Simulation summary

When W2Sr2Cs2O9 (P-3m1) is calculated with r2SCAN, harmonic, the min ω_opt(Γ) (r2SCAN, < 0 if imaginary) is -114 cm-1, the ω_max(Γ) (r2SCAN, no LO-TO splitting) is 866 cm-1, the DFT (r2SCAN) frequency of the lowest-lying period-doubling lattice mode (imaginary taken as negative) is -107 cm-1, the r2SCAN imaginary soft-mode frequency (most negative value, 0 if none) is -114 cm-1 and the highest phonon frequency calculated with r2SCAN is 882 cm-1.
We ran r2SCAN, harmonic on InSc2H2 (I4/mmm) (element: In) and found that its min ω_opt(Γ) (r2SCAN, < 0 if imaginary) is 156 cm-1, its ω_max(Γ) (r2SCAN, no LO-TO splitting) is 1187 cm-1, its DFT (r2SCAN) frequency of the lowest-lying period-doubling lattice mode (imaginary taken as negative) is 68 cm-1, its r2SCAN imaginary soft-mode frequency (most negative value, 0 if none) is 0 cm-1, its highest phonon frequency calculated with r2SCAN is 1199 cm-1 and its mean phonon wavenumber at the r²SCAN level is 541 cm-1.
When WNiP2 (P63/mmc) (element: Ni) is calculated with r2SCAN, harmonic, the min ω_opt(Γ) (r2SCAN, < 0 if imaginary) is 90 cm-1, the ω_max(Γ) (r2SCAN, no LO-TO splitting) is 385 cm-1, the DFT (r2SCAN) frequency of the lowest-lying period-doubling lattice mode (imaginary taken as negative) is 57 cm-1, the r2SCAN imaginary soft-mode frequency (most negative value, 0 if none) is 0 cm-1, the highest phonon frequency calculated with r2SCAN is 434 cm-1 and the mean phonon wavenumber at the r²SCAN level is 259 cm-1.
When Ni2La2I (P21/m) is calculated with r2SCAN+rVV10, harmonic, the min ω_opt(Γ) (r2SCAN, < 0 if imaginary) is 24 cm-1, the ω_max(Γ) (r2SCAN, no LO-TO splitting) is 243 cm-1, the DFT (r2SCAN) frequency of the lowest-lying period-doubling lattice mode (imaginary taken as negative) is 14 cm-1, the r2SCAN imaginary soft-mode frequency (most negative value, 0 if none) is 0 cm-1, the highest phonon frequency calculated with r2SCAN is 244 cm-1 and the mean phonon wavenumber at the r²SCAN level is 106 cm-1.
When half-Heusler IrTaGe (element: Ge) is calculated with r2SCAN, harmonic, the min ω_opt(Γ) (r2SCAN, < 0 if imaginary) is 180 cm-1, the ω_max(Γ) (r2SCAN, no LO-TO splitting) is 208 cm-1, the DFT (r2SCAN) frequency of the lowest-lying period-doubling lattice mode (imaginary taken as negative) is 93 cm-1, the r2SCAN imaginary soft-mode frequency (most negative value, 0 if none) is 0 cm-1, the highest phonon frequency calculated with r2SCAN is 247 cm-1 and the mean phonon wavenumber at the r²SCAN level is 169 cm-1.
We ran r2SCAN, harmonic on TbKRb2F6 (R3) and found that its min ω_opt(Γ) (r2SCAN, < 0 if imaginary) is 10 cm-1, its ω_max(Γ) (r2SCAN, no LO-TO splitting) is 479 cm-1, its DFT (r2SCAN) frequency of the lowest-lying period-doubling lattice mode (imaginary taken as negative) is -11 cm-1, its r2SCAN imaginary soft-mode frequency (most negative value, 0 if none) is -19 cm-1 and its highest phonon frequency calculated with r2SCAN is 480 cm-1.
When YCo2Si2 (I4/mmm) (element: Y) is calculated with r2SCAN+rVV10, harmonic, the min ω_opt(Γ) (r2SCAN, < 0 if imaginary) is 180 cm-1, the ω_max(Γ) (r2SCAN, no LO-TO splitting) is 417 cm-1, the DFT (r2SCAN) frequency of the lowest-lying period-doubling lattice mode (imaginary taken as negative) is 134 cm-1, the r2SCAN imaginary soft-mode frequency (most negative value, 0 if none) is 0 cm-1, the highest phonon frequency calculated with r2SCAN is 417 cm-1 and the mean phonon wavenumber at the r²SCAN level is 269 cm-1.
When Zn2Li9P2F7 (P4/nmm) is calculated with r2SCAN, harmonic, the min ω_opt(Γ) (r2SCAN, < 0 if imaginary) is 27 cm-1, the ω_max(Γ) (r2SCAN, no LO-TO splitting) is 660 cm-1, the DFT (r2SCAN) frequency of the lowest-lying period-doubling lattice mode (imaginary taken as negative) is 14 cm-1, the r2SCAN imaginary soft-mode frequency (most negative value, 0 if none) is 0 cm-1, the highest phonon frequency calculated with r2SCAN is 664 cm-1 and the mean phonon wavenumber at the r²SCAN level is 300 cm-1.
We ran r2SCAN+rVV10, harmonic on AsSeI (P3m1) and found that its min ω_opt(Γ) (r2SCAN, < 0 if imaginary) is 72 cm-1, its ω_max(Γ) (r2SCAN, no LO-TO splitting) is 238 cm-1, its DFT (r2SCAN) frequency of the lowest-lying period-doubling lattice mode (imaginary taken as negative) is 19 cm-1, its r2SCAN imaginary soft-mode frequency (most negative value, 0 if none) is 0 cm-1, its highest phonon frequency calculated with r2SCAN is 243 cm-1 and its mean phonon wavenumber at the r²SCAN level is 109 cm-1.
When AlCu4Li2Si (P4/mmm) is calculated with r2SCAN, harmonic, the min ω_opt(Γ) (r2SCAN, < 0 if imaginary) is 94 cm-1, the ω_max(Γ) (r2SCAN, no LO-TO splitting) is 457 cm-1, the DFT (r2SCAN) frequency of the lowest-lying period-doubling lattice mode (imaginary taken as negative) is 74 cm-1, the r2SCAN imaginary soft-mode frequency (most negative value, 0 if none) is 0 cm-1, the highest phonon frequency calculated with r2SCAN is 460 cm-1 and the mean phonon wavenumber at the r²SCAN level is 242 cm-1.
When ThSiTe (Cmmm) is calculated with r2SCAN+rVV10, harmonic, the min ω_opt(Γ) (r2SCAN, < 0 if imaginary) is -152 cm-1, the ω_max(Γ) (r2SCAN, no LO-TO splitting) is 312 cm-1, the DFT (r2SCAN) frequency of the lowest-lying period-doubling lattice mode (imaginary taken as negative) is -152 cm-1, the most negative phonon frequency with r2SCAN+rVV10 (imaginary shown as negative, 0 if no mode is imaginary) is -152 cm-1 and the highest phonon frequency calculated with r2SCAN is 316 cm-1.
We ran r2SCAN, harmonic on TiKCs2F6 (I4/mmm) and found that its min ω_opt(Γ) (r2SCAN, < 0 if imaginary) is 56 cm-1, its ω_max(Γ) (r2SCAN, no LO-TO splitting) is 524 cm-1, its DFT (r2SCAN) frequency of the lowest-lying period-doubling lattice mode (imaginary taken as negative) is 33 cm-1, its r2SCAN imaginary soft-mode frequency (most negative value, 0 if none) is 0 cm-1, its highest phonon frequency calculated with r2SCAN is 546 cm-1 and its mean phonon wavenumber at the r²SCAN level is 193 cm-1.
When InI2Cl (I4/mmm) is calculated with r2SCAN+rVV10, harmonic, the min ω_opt(Γ) (r2SCAN, < 0 if imaginary) is -76 cm-1, the ω_max(Γ) (r2SCAN, no LO-TO splitting) is 256 cm-1, the DFT (r2SCAN) frequency of the lowest-lying period-doubling lattice mode (imaginary taken as negative) is -78 cm-1, the r2SCAN imaginary soft-mode frequency (most negative value, 0 if none) is -78 cm-1 and the highest phonon frequency calculated with r2SCAN is 266 cm-1.
When TiPbSr2O6 (P21/c) is calculated with r2SCAN, harmonic, the min ω_opt(Γ) (r2SCAN, < 0 if imaginary) is 85 cm-1, the ω_max(Γ) (r2SCAN, no LO-TO splitting) is 728 cm-1, the DFT (r2SCAN) frequency of the lowest-lying period-doubling lattice mode (imaginary taken as negative) is 62 cm-1, the r2SCAN imaginary soft-mode frequency (most negative value, 0 if none) is 0 cm-1, the highest phonon frequency calculated with r2SCAN is 731 cm-1 and the mean phonon wavenumber at the r²SCAN level is 289 cm-1.
When NaSr3SbO6 (R-3c) (element: Sb) is calculated with r2SCAN, harmonic, the min ω_opt(Γ) (r2SCAN, < 0 if imaginary) is 104 cm-1, the ω_max(Γ) (r2SCAN, no LO-TO splitting) is 644 cm-1, the DFT (r2SCAN) frequency of the lowest-lying period-doubling lattice mode (imaginary taken as negative) is 74 cm-1, the r2SCAN imaginary soft-mode frequency (most negative value, 0 if none) is 0 cm-1, the highest phonon frequency calculated with r2SCAN is 648 cm-1 and the mean phonon wavenumber at the r²SCAN level is 294 cm-1.
We ran r2SCAN+rVV10, harmonic on RhRuSb2 (Pmn21) (element: Sb) and found that its min ω_opt(Γ) (r2SCAN, < 0 if imaginary) is 86 cm-1, its ω_max(Γ) (r2SCAN, no LO-TO splitting) is 244 cm-1, its DFT (r2SCAN) frequency of the lowest-lying period-doubling lattice mode (imaginary taken as negative) is 63 cm-1, its r2SCAN imaginary soft-mode frequency (most negative value, 0 if none) is 0 cm-1, its highest phonon frequency calculated with r2SCAN is 251 cm-1 and its mean phonon wavenumber at the r²SCAN level is 160 cm-1.
When FrIF (I4/mmm) is calculated with r2SCAN+rVV10, harmonic, the min ω_opt(Γ) (r2SCAN, < 0 if imaginary) is 22 cm-1, the ω_max(Γ) (r2SCAN, no LO-TO splitting) is 232 cm-1, the DFT (r2SCAN) frequency of the lowest-lying period-doubling lattice mode (imaginary taken as negative) is 10 cm-1, the r2SCAN imaginary soft-mode frequency (most negative value, 0 if none) is 0 cm-1, the highest phonon frequency calculated with r2SCAN is 273 cm-1 and the mean phonon wavenumber at the r²SCAN level is 95 cm-1.
We ran r2SCAN, harmonic on Co2C3N6 (R-3c) and found that its min ω_opt(Γ) (r2SCAN, < 0 if imaginary) is 93 cm-1, its ω_max(Γ) (r2SCAN, no LO-TO splitting) is 2099 cm-1, its DFT (r2SCAN) frequency of the lowest-lying period-doubling lattice mode (imaginary taken as negative) is 63 cm-1, its r2SCAN imaginary soft-mode frequency (most negative value, 0 if none) is 0 cm-1, its highest phonon frequency calculated with r2SCAN is 2099 cm-1 and its mean phonon wavenumber at the r²SCAN level is 650 cm-1.
When Sn8BePd7Hf8 (F-43m) (element: Sn) is calculated with r2SCAN, harmonic, the min ω_opt(Γ) (r2SCAN, < 0 if imaginary) is 77 cm-1, the ω_max(Γ) (r2SCAN, no LO-TO splitting) is 393 cm-1, the DFT (r2SCAN) frequency of the lowest-lying period-doubling lattice mode (imaginary taken as negative) is 49 cm-1, the r2SCAN imaginary soft-mode frequency (most negative value, 0 if none) is 0 cm-1, the highest phonon frequency calculated with r2SCAN is 393 cm-1 and the mean phonon wavenumber at the r²SCAN level is 144 cm-1.
In the lab, Ni(OH)2 (beta, brucite type, P-3m1) shows a highest zone-centre phonon of 3636 cm⁻¹ (powder, 300 K, FTIR transmission). When Ni(OH)2 (P41212) is calculated with harmonic phonons (r2SCAN, with PBEsol+U's Born charges), the min ω_opt(Γ) (r2SCAN, < 0 if imaginary) is 132 cm-1, the ω_max(Γ) (r2SCAN, no LO-TO splitting) is 3507 cm-1, the DFT (r2SCAN) frequency of the lowest-lying period-doubling lattice mode (imaginary taken as negative) is 77 cm-1, the r2SCAN imaginary soft-mode frequency (most negative value, 0 if none) is 0 cm-1, the highest phonon frequency calculated with r2SCAN is 3565 cm-1 and the mean phonon wavenumber at the r²SCAN level is 904 cm-1.
We ran r2SCAN+rVV10, harmonic on Rh3Te4 (C2/m) (element: Te) and found that its min ω_opt(Γ) (r2SCAN, < 0 if imaginary) is 72 cm-1, its ω_max(Γ) (r2SCAN, no LO-TO splitting) is 197 cm-1, its DFT (r2SCAN) frequency of the lowest-lying period-doubling lattice mode (imaginary taken as negative) is 43 cm-1, its r2SCAN imaginary soft-mode frequency (most negative value, 0 if none) is 0 cm-1, its highest phonon frequency calculated with r2SCAN is 197 cm-1 and its mean phonon wavenumber at the r²SCAN level is 133 cm-1.
When TiHgO3 (C2/m) is calculated with r2SCAN+D4, harmonic, the min ω_opt(Γ) (r2SCAN, < 0 if imaginary) is 61 cm-1, the ω_max(Γ) (r2SCAN, no LO-TO splitting) is 757 cm-1, the DFT (r2SCAN) frequency of the lowest-lying period-doubling lattice mode (imaginary taken as negative) is 30 cm-1, the r2SCAN imaginary soft-mode frequency (most negative value, 0 if none) is 0 cm-1, the highest phonon frequency calculated with r2SCAN is 812 cm-1 and the mean phonon wavenumber at the r²SCAN level is 336 cm-1.
When Sc2Ta4O2Se11 (P-1) is calculated with r2SCAN+rVV10, harmonic, the min ω_opt(Γ) (r2SCAN, < 0 if imaginary) is 21 cm-1, the ω_max(Γ) (r2SCAN, no LO-TO splitting) is 852 cm-1, the DFT (r2SCAN) frequency of the lowest-lying period-doubling lattice mode (imaginary taken as negative) is 12 cm-1, the r2SCAN imaginary soft-mode frequency (most negative value, 0 if none) is 0 cm-1, the phonon cut-off frequency from r2SCAN including dispersion interactions is 858 cm-1 and the mean phonon wavenumber at the r²SCAN level is 180 cm-1.
When RuTe2 (Pa-3) is measured, the highest zone-centre phonon is 247 cm⁻¹ (single crystal, 80 K, far-infrared reflectance peak). When cubic RuTe2 (element: Te) is calculated with r2SCAN+rVV10, harmonic, the min ω_opt(Γ) (r2SCAN, < 0 if imaginary) is 106 cm-1, the ω_max(Γ) (r2SCAN, no LO-TO splitting) is 234 cm-1, the DFT (r2SCAN) frequency of the lowest-lying period-doubling lattice mode (imaginary taken as negative) is 69 cm-1, the r2SCAN imaginary soft-mode frequency (most negative value, 0 if none) is 0 cm-1, the highest phonon frequency calculated with r2SCAN is 244 cm-1 and the mean phonon wavenumber at the r²SCAN level is 168 cm-1.